Compound & Space group & System & Method & Result & observed \\
\hline
intermetallic Nb$_{3}$Rh & Pm$\bar{3}$n & - & DFT-PBEsol & lowest optical phonon at the zone centre (negative if imaginary) 108.4 cm⁻¹; mean linear thermal expansion coefficient at 300 K 5.696 10⁻⁶/K; mean Grüneisen parameter at 300 K 1.555; heat capacity at constant pressure at 300 K 97.64 J/(mol K); entropy at 298.15 K 133.36 J/(mol K) & - \\
Be1 Cd1 Ge2 P4 & I$\bar{4}$ & - & DFT-r2SCAN & lowest optical phonon at the zone centre (negative if imaginary) 95.72 cm⁻¹; mean linear thermal expansion coefficient at 300 K 5.410 10⁻⁶/K; mean Grüneisen parameter at 300 K 0.752; heat capacity at constant pressure at 300 K 169.92 J/(mol K); entropy at 298.15 K 194.88 J/(mol K) & - \\
NiGaSn & F-43m & - & DFT-PBEsol & lowest optical phonon at the zone centre (negative if imaginary) 152.0 cm⁻¹; mean linear thermal expansion coefficient at 300 K 14.42 10⁻⁶/K; mean Grüneisen parameter at 300 K 1.923; heat capacity at constant pressure at 300 K 73.95 J/(mol K); entropy at 298.15 K 107.58 J/(mol K) & - \\
MoAs2 & C2/m & at 20 GPa & DFT-PBEsol & lowest optical phonon at the zone centre (negative if imaginary) 155.7 cm⁻¹; mean linear thermal expansion coefficient at 300 K 4.632 10⁻⁶/K; mean Grüneisen parameter at 300 K 1.337; heat capacity at constant pressure at 300 K 68.46 J/(mol K); entropy at 298.15 K 77.37 J/(mol K) & - \\
ScSe & P-6m2 & - & PET-OMAD-S (machine-learned potential) & lowest optical phonon at the zone centre (negative if imaginary) 236.8 cm⁻¹; mean linear thermal expansion coefficient at 300 K 12.04 10⁻⁶/K; thermal expansion coefficient across the c axis at 300 K 12.98 10⁻⁶/K; thermal expansion coefficient along the c axis at 300 K 10.16 10⁻⁶/K; mean Grüneisen parameter at 300 K 1.516; heat capacity at constant pressure at 300 K 47.50 J/(mol K) & - \\
Hf$_{3}$SnO$_{8}$ (hafnium tin oxide) & P$\bar{4}$3m & - & DFT-r2SCAN & lowest optical phonon at the zone centre (negative if imaginary) 113.3 cm⁻¹; mean linear thermal expansion coefficient at 300 K 7.131 10⁻⁶/K; mean Grüneisen parameter at 300 K 1.841; heat capacity at constant pressure at 300 K 227.6 J/(mol K); entropy at 298.15 K 230.9 J/(mol K) & Hf3SnO8 (alloy, Pbcn): linear thermal expansion coefficient = 4 10⁻⁶/K (303 to 1073 K, approximate mean over 30 to 800 degC) \\
intermetallic Pt$_{2}$CuAl & I4/mmm & - & DFT-PBEsol & lowest optical phonon at the zone centre (negative if imaginary) 96.51 cm⁻¹; mean linear thermal expansion coefficient at 300 K 9.604 10⁻⁶/K; mean Grüneisen parameter at 300 K 2.226; heat capacity at constant pressure at 300 K 95.92 J/(mol K); entropy at 298.15 K 135.44 J/(mol K) & - \\
Ag3Cu & P4/mmm & - & PET-OMAD-S (machine-learned potential) & lowest optical phonon at the zone centre (negative if imaginary) 89.57 cm⁻¹; mean linear thermal expansion coefficient at 300 K 18.15 10⁻⁶/K; mean Grüneisen parameter at 300 K 2.493; heat capacity at constant pressure at 300 K 100.48 J/(mol K); entropy at 298.15 K 159.68 J/(mol K) & - \\